Reported measurements

Task: give the experimental result for LiCaAs (Pnma, Z = 4).
Answer: cell volume 246.3 Å³

Q: What cell volume has been measured for Al2SiO5 (Pnnm, 32 atoms per cell, back-reflection Weissenberg X-ray)?
A: 341.7 Å³.

Task: give the experimental result for BPb6NO10 (Pmmn, Z = 2, 293 K, diffraction).
Answer: cell volume 613.1 Å³

Task: give the experimental result for BaWO4 (scheelite, I41/a, 24 atoms per cell, 623 K, X-ray powder diffraction).
Answer: cell volume 405.2 Å³